[PBE] TiTa₃Nb₂Sn₂ (Pmm2, orthorhombic): net magnetic moment μ = 0.00 μB/atom
[r²SCAN] YCoC (P4₂/mmc, tetragonal): magnitude of the spin polarisation P at the Fermi energy = 0.0 %
[r²SCAN] LaH₃ (P6₃cm, hexagonal): computed band gap = 1.17 eV; vs experimental value: LaH3 (Fm-3m): optical gap 1.87 eV
[r2SCAN+U] FeCrRh₂O₆ (R3, rhombohedral): atomic volume = 10.3 Å^3/atom
[HSE06] CsScO₂ (Pna2₁, orthorhombic): computed direct gap E_g^dir = 5.30 eV
[HSE06] RuP₄ (P2₁/c, monoclinic): computed band gap = 1.84 eV; vs experimental value: RuP4 (r, CdP4 type, P21/c): band gap 0.38 eV (powder, 300 to 500 K, thermal gap, twice the resistivity activation energy, resistivity vs temperature)
[PBEsol] LiBeP (P6₃mc, hexagonal): ΔH_f = -0.56 eV atom⁻¹
[optB88-vdW] MoSiC₂ (P-4m2, tetragonal): density of electronic states g(E) within roughly 0.2 eV on either side of the Fermi level = 0.550 states/eV per atom
[HSE06] BaCuSbSe₃ (Cmcm, orthorhombic): computed direct gap E_g^dir = 1.32 eV
[r²SCAN] Na₂CdIrO₄ (P2/m, monoclinic): net magnetic moment μ = 0.12 μB/atom
[HSE06] MnSO₄ (Pmn2₁, orthorhombic): maximum local magnetic moment = 4.29 μB, magnetic polarization J = 0.00 T, energy of the lowest non-ferromagnetic order relative to the ferromagnetic state = -10 meV per magnetic atom; vs experimental value: MnSO4 (Cmcm): ordered moment 4.8 μB (for Mn, 4.2 K, neutron powder diffraction)
[Boltzmann equation in r2SCAN] CeTh2O6 (Immm): directionally averaged lattice thermal conductivity κ_L at room temperature from the r2SCAN phonon BTE = 9.79 W/(m K)
[MACE-MPA-0 (machine-learned potential)] zinc-blende BeSe, +1.2% [110] uniaxial strain: atomic volume = 17.9 Å^3/atom
[r²SCAN] antifluorite Rb₂Se (Fm-3m, cubic), under biaxial strain of -0.75% in the (001) plane: atomic volume = 43.1 Å^3/atom; vs experimental value: unstrained Rb2Se (Fm-3m): volume 42.97 Å³/atom (diffraction)
[PBEsol on HSE06 bands + spin-orbit coupling] NaBiS₂ (R-3m, rhombohedral): orientation-averaged electron mobility at room temperature = 73.43 cm2/V·s, electron mobility perpendicular to the c axis at room temperature = 98.82 cm2/V·s, electron mobility along the c axis at room temperature = 22.66 cm2/V·s
[r2SCAN+rVV10] LiMnGeF₇ (P3, trigonal): ΔH_f = -2.88 eV atom⁻¹
[PBEsol] ScPbS₂ (P4/mmm, tetragonal): ρ_calc = 6.072 g/cm3, mean nearest-neighbor separation = 2.784 Å, Sc–neighbour distance averaged over the 6 closest atoms = 2.786 Å, Pb–neighbour distance averaged over the 6 closest atoms = 2.786 Å
[RPBE] In₃P₂As (Imm2, orthorhombic): lowest Γ-point phonon frequency excluding acoustic modes (imaginary reported as negative) = 58.38 cm-1
[PBE] Al (Fm-3m), at 5 GPa: atomic volume = 15.6 Å^3/atom; vs experimental value: Al (Fm-3m) at ambient pressure: volume 16.41 Å³/atom (diffraction)
[LDA] CuAu-ordered InGaP2 (P-4m2) (remark: doubtful: it includes the strain energy of another functional's geometry): energy relative to the composition-weighted average of InP and GaP in their F-43m forms = 25.19 meV per atom
[PBE+D3(BJ)] YTe₃ (Cmcm, orthorhombic), two-dimensional crystal, thickness 1 layer (remark: doubtful): energy of cleavage = 0.58 J/m^2
[PBE] BeAl2C2 (P63/mmc): atomic volume = 10.3 Å^3/atom
[r2SCAN+rVV10] Cs₂AgAuCl₆ (C222₁, orthorhombic): net magnetic moment μ = 0.00 μB/atom
[PET-OMat-S (machine-learned potential)] CoTe2 (Pnnm): atomic volume = 22.0 Å^3/atom; vs experimental value: volume 21.60 Å³/atom (diffraction)
[PBEsol] rock-salt CaSe (Fm-3m, cubic), (001)-plane biaxial strain: +2%, cell clamped out of plane: strain energy = 7.831 meV per atom, mean in-plane stress σ_∥ (positive = tensile) = 2.413 GPa
[r2SCAN, of the electrons alone, at long wavelengths] Li₂NiP₂ (Cmcm, orthorhombic): Δn = 0.963, RI = 3.160
[HSE06] rock-salt PbTe (Fm-3m): computed band gap = 1.10 eV; vs experimental value: band gap 0.32 eV (298 K)
[r²SCAN] VMn (Cmmm): G = 79 GPa, Young's modulus of elasticity = 188 GPa
[PBE] cubic BaF₂ (Fm-3m, cubic): atomic volume = 20.6 Å^3/atom; vs experimental value: volume 19.86 Å³/atom (diffraction)
[revPBE+D3(BJ)] CdMgSSe(11-20) surface (R3m, rhombohedral), 8.4 Å thick: surface ionization potential (IP) = 6.08 eV
[r²SCAN] LiRa₂(BO₃)F₂ (P-42₁m, tetragonal): ρ_calc = 6.81 g/cm3, energy above the lowest-energy combination of other phases = 44 meV per atom, E_coh per atom = 5.49 eV atom⁻¹
[r2SCAN+rVV10] rhombohedral ZnIn2S4 (R3m): E_exf per unit area = 35.0 meV Å⁻², exfoliation energy without dispersion correction = 18.7 meV Å⁻²